First-principles data

Formula & Space group & System & Functional & Remark & Result & experiment \\
\hline
NiAl$_5$ & P4/mmm, #123 & - & r2SCAN meta-GGA & - & wavelength (dip in reflectance) 700 nm; reflectance (dip in reflectance) 78 % & - \\
scheelite-type CaMoO$_4$ & - & nitrogen atom occupying an oxygen lattice site (NO), under the most favorable growth conditions for the defect & r2SCAN with HSE06 band edges & further charges may be stable & formation energy with Fermi level at valence band top (charge +3) -2.02 eV; formation energy with Fermi level at valence band top (charge +2) -0.54 eV; formation energy with Fermi level at valence band top (charge +1) 0.95 eV; formation energy with Fermi level at valence band top (charge 0) 2.70 eV; formation energy with Fermi level at valence band top (charge -1) 4.96 eV & - \\
C16H17NO3S2 & P-1 & - & r2SCAN+rVV10 & - & energy above hull 191 meV/atom; cohesive energy 4.85 eV/atom; density 1.51 g/cm³ & - \\
K$_2$SnAs$_2$ & Ibam, #72 & - & HSE06 hybrid DFT & - & computed least direct gap 1.86 eV; computed band gap with spin-orbit coupling 1.72 eV; computed least direct gap with spin-orbit coupling 1.79 eV & - \\
MgVAs2O7 & P21/c & - & HSE06 hybrid DFT & - & computed band gap 3.62 eV & - \\
SrSn3Se4 & Pm-3m & - & r2SCAN+rVV10 & - & shear modulus 29 GPa; Young's modulus 73 GPa & - \\
Zr4SiC2 & Cmcm & - & r2SCAN meta-GGA & - & states at the Fermi level per eV per atom of its element (Zr 4d) 0.60; states at the Fermi level per eV per atom of its element (Si 3p) 0.21; states at the Fermi level per eV per atom of its element (C 2p) 0.12 & - \\
AcWO$_4$ & C2/c, #15 & - & r2SCAN+U shifted to the HSE06 gap & - & computed onset above band gap 0.20 eV; onset of direct absorption at 10 per μm 4.29 eV; direct absorption at 589 nm 0.73 per μm; efficiency of an ideal solar cell 0.5 μm thick by direct absorption 18.4 % & - \\
KMgBi & P4/nmm, #129 & start: HSE06 & GW (G₀W₀@HSE06) & - & computed band gap 1.34 eV & band gap 0.02 eV (single crystal, 5.2 K, scanning tunnelling spectroscopy) \\
VRuNiGa & I-4m2 & - & rev-vdW-DF2 & - & density of states within about 0.4 eV of the Fermi level 0.794 states/eV per atom & - \\
C$_{10}$H$_6$N$_6$O$_3$ & P$\bar{1}$, #2 & - & r2SCAN + spin-orbit coupling & - & valence spin splitting 0.00 meV; valence spin splitting coefficient α 0.00 eV Å; conduction spin splitting 0.00 meV; conduction spin splitting coefficient α 0.00 eV Å & - \\
LaCu$_2$Ge$_2$ & P4/nmm, #129 & - & r2SCAN meta-GGA & - & mean interband ε2 from 800 to 2500 nm 28 & - \\
RbSb2 & C2/m & - & r2SCAN+rVV10 with HSE06 band edges & - & p type limit above valence band -0.89 eV; n type limit below conduction band -0.19 eV & - \\
BaSr$_2$Y$_6$O$_{12}$ & P$\bar{6}$, #174 & T = 600 K & r2SCAN meta-GGA & - & cubic forces at classical thermal displacements percent of harmonic 22; four phonon percent of heat carrying phonons scattering 16; tunnelling percent of conductivity 40 & - \\
Ca2(O2)Cl3 & C2/m & - & HSE06 hybrid DFT & - & computed least direct gap 3.68 eV & - \\
CsAg$_2$I$_3$ & Pnma, #62 & - & r2SCAN+rVV10 & without LO-TO splitting & highest zone-center phonon 148 cm-1 & - \\